zirconia (ZrO2) (C2/m, monoclinic) by r2SCAN, harmonic → ratio of the frequencies just above and just below the lowest phonon gap in r2SCAN (1 for a gapless spectrum) 1, r2SCAN ZPE 66.8 meV atom⁻¹, r2SCAN vibrational entropy at 298 K 57.9 J/(mol K) [experiment: ZrO2 (baddeleyite, P21/c): standard entropy = 50.4 J/(mol K)]
dicalcium cuprate (Ca2CuO3) (Immm, orthorhombic), at a pressure of 20 GPa by PBEsol+DMFT → electronic heat capacity coefficient 4.032 mJ/(mol K²)
MnGa12 (Im-3m, cubic) by r2SCAN → E_hull 62 meV atom⁻¹, E_coh 2.86 eV atom⁻¹, total density of states (TDOS) at EF 0.29 per eV per atom, band value of the electronic specific heat coefficient 8.8 mJ/(mol K²), calculated density 6.46 g/cm³
TiTaPd6 (P4/mmm, tetragonal) by r2SCAN → E_hull 73 meV atom⁻¹, E_coh 5.15 eV atom⁻¹, total density of states (TDOS) at EF 0.74 per eV per atom, band value of the electronic specific heat coefficient 13.84 mJ/(mol K²), calculated density 11.95 g/cm³, formation energy per atom including spin-orbit coupling -0.497 eV atom⁻¹
Fe5B2Si (I4/mcm, tetragonal) by PBEsol+DMFT → electronic heat capacity coefficient 94.80 mJ/(mol K²)
Ti2Al3 (Fdd2, orthorhombic) by PBEsol+DMFT → electronic heat capacity coefficient 7.680 mJ/(mol K²)
AuSe2 (Pma2) by r2SCAN → E_hull 34 meV atom⁻¹, E_coh 2.88 eV atom⁻¹, total density of states (TDOS) at EF 0.04 per eV per atom, band value of the electronic specific heat coefficient 0.30 mJ/(mol K²), calculated density 8.27 g/cm³, formation energy per atom including spin-orbit coupling -0.052 eV atom⁻¹
indium sulfide (In2S3) (I41/amd, tetragonal) by r2SCAN → average atomic volume at room temperature 24.31 Å³/atom, density ρ at room temperature 4.45 g/cm³, static bulk modulus B0 57 GPa, K(T = 0 K) 56 GPa, K(T = 300 K) 55 GPa, Cp(300 K) 116.0 J/(mol K) [experiment: volume = 23.49 Å³/atom (293 K, diffraction), density = 4.63 g/cm³, bulk modulus = 63 GPa (powder, high-pressure X-ray diffraction), heat capacity = 118 J/(mol K) (298.15 K)]
aluminum (Al) (I4/mmm, tetragonal) by r2SCAN → E_hull 94 meV atom⁻¹, E_coh 3.50 eV atom⁻¹, total density of states (TDOS) at EF 0.40 per eV per atom, band value of the electronic specific heat coefficient 0.94 mJ/(mol K²), calculated density 2.74 g/cm³ [experiment: Al (Fm-3m): cohesive energy = 3.39 eV per atom (sublimation energy); Al (face-centered cubic, Fm-3m): density = 2.6989 g/cm³; Al (phase not stated): Sommerfeld coefficient = 1.35 mJ/(mol K²) (normal state in 300 Oe field, low-temperature specific heat)]
TaCo2Ni (I-4m2, tetragonal) by PBEsol+DMFT → electronic heat capacity coefficient 35.580 mJ/(mol K²)
Dy2OS2 (P21/c, monoclinic) by r2SCAN → Cv(50 K) 28.0 J/(mol K), Cv(100 K) 63.0 J/(mol K), Cv(200 K) 98.0 J/(mol K), Cv(298 K) 110.5 J/(mol K), Cv(600 K) 121.0 J/(mol K), Cv(1000 K) 123.5 J/(mol K)
ZrRuCo2C (P4/mmm) by PBEsol+DMFT → electronic heat capacity coefficient 5.665 mJ/(mol K²)
Ti5Ni4P4 (I4/m, tetragonal) by r2SCAN → E_hull 3 meV atom⁻¹, E_coh 5.36 eV atom⁻¹, total density of states (TDOS) at EF 0.74 per eV per atom, band value of the electronic specific heat coefficient 22.8 mJ/(mol K²), calculated density 6.01 g/cm³
SmRh3Si2 (P6/mmm) by r2SCAN → E_hull 45 meV atom⁻¹, total density of states (TDOS) at EF 0.24 per eV per atom, band value of the electronic specific heat coefficient 3.36 mJ/(mol K²), calculated density 8.86 g/cm³
LiTmSn (P63mc, hexagonal) by r2SCAN (remark: 4f levels left out) → E_hull 0.0 meV atom⁻¹, total density of states (TDOS) at EF 0.17 per eV per atom, band value of the electronic specific heat coefficient 1.20 mJ/(mol K²), calculated density 7.33 g/cm³, formation energy per atom including spin-orbit coupling -0.721 eV atom⁻¹
Cu10Sn3 with gold occupying 6 out of 20 copper sites by r2SCAN → ΔV/V on formation from the elements -6.38 %, heat of formation -0.0199 eV/atom, E_hull (compound itself excluded from the hull) 0.069 eV/atom
LuNi2Ge2 (I4/mmm, tetragonal) by r2SCAN → E_hull 0.0 meV atom⁻¹, E_coh 4.93 eV atom⁻¹, total density of states (TDOS) at EF 0.59 per eV per atom, band value of the electronic specific heat coefficient 6.95 mJ/(mol K²), calculated density 9.43 g/cm³
RhCuZn2 (Fm-3m) by r2SCAN → E_hull 52 meV atom⁻¹, E_coh 3.38 eV atom⁻¹, total density of states (TDOS) at EF 0.39 per eV per atom, band value of the electronic specific heat coefficient 3.68 mJ/(mol K²), calculated density 9.56 g/cm³
Y3CuSn2 (Pnma, orthorhombic) by r2SCAN → E_hull 27 meV atom⁻¹, E_coh 4.53 eV atom⁻¹, total density of states (TDOS) at EF 0.58 per eV per atom, band value of the electronic specific heat coefficient 8.16 mJ/(mol K²), calculated density 6.05 g/cm³, formation energy per atom including spin-orbit coupling -0.732 eV atom⁻¹
YNiRu2B (P4/mmm) by r2SCAN → E_hull 70 meV atom⁻¹, E_coh 5.88 eV atom⁻¹, total density of states (TDOS) at EF 0.66 per eV per atom, band value of the electronic specific heat coefficient 7.75 mJ/(mol K²), calculated density 8.62 g/cm³
MgFe6Ge6 (P6/mmm, hexagonal) by r2SCAN → E_hull 25 meV atom⁻¹, E_coh 4.14 eV atom⁻¹, total density of states (TDOS) at EF 0.25 per eV per atom, band value of the electronic specific heat coefficient 7.5 mJ/(mol K²), calculated density 7.34 g/cm³ [experiment: density = 7.3 g/cm³]
Te3Se (P4/mmm) by r2SCAN+rVV10 → E_hull 128 meV atom⁻¹, E_coh 2.44 eV atom⁻¹, total density of states (TDOS) at EF 0.52 per eV per atom, band value of the electronic specific heat coefficient 4.92 mJ/(mol K²), calculated density 6.52 g/cm³, formation energy per atom including spin-orbit coupling 0.106 eV atom⁻¹
LuRh4B4 (P42/nmc) by r2SCAN → E_hull 21 meV atom⁻¹, E_coh 6.27 eV atom⁻¹, total density of states (TDOS) at EF 0.44 per eV per atom, band value of the electronic specific heat coefficient 9.36 mJ/(mol K²), calculated density 10.15 g/cm³ [experiment: Sommerfeld coefficient = 26.01 mJ/(mol K²) (CeCo4B4 type, heat capacity)]
VAu (P4/mmm), +1.5% uniaxial strain along [001] by PBEsol+DMFT → electronic heat capacity coefficient 10.710 mJ/(mol K²)